composition & method & conventional cell volume \\
\hline
CoRh2O4 (spinel, Fd-3m, Z = 8, quenched from 1073 K, X-ray diffraction) & experiment & 614.4 Å³, or 10.97 Å³ per atom \\
KAg5S3 (P-62c, Z = 6, 183 K, diffraction) & experiment & 1198 Å³, or 22.18 Å³ per atom \\
CaV2P2O10 (face-centered orthorhombic, Fdd2, 120 atoms per cell, powder X-ray diffraction) & experiment & 1331 Å³, or 11.09 Å³ per atom \\
NiS (R3m, hexagonal axes, Z = 9, diffraction) & experiment & 244.8 Å³, or 13.60 Å³ per atom \\
AgGaSe2 (chalcopyrite, I-42d, 16 atoms per cell) & experiment & 388.2 Å³, or 24.26 Å³ per atom \\
H6C5SN2 (C2/c, Z = 8, 293 K, diffraction) & experiment & 1190 Å³, or 10.63 Å³ per atom \\
TiAl3 (TiAl3 type, I4/mmm, 16 atoms per cell, face-centred tetragonal cell) & experiment & 253.8 Å³, or 15.86 Å³ per atom \\
ZnH4N2 (I41/acd, Z = 32, diffraction) & experiment & 1956 Å³, or 8.73 Å³ per atom \\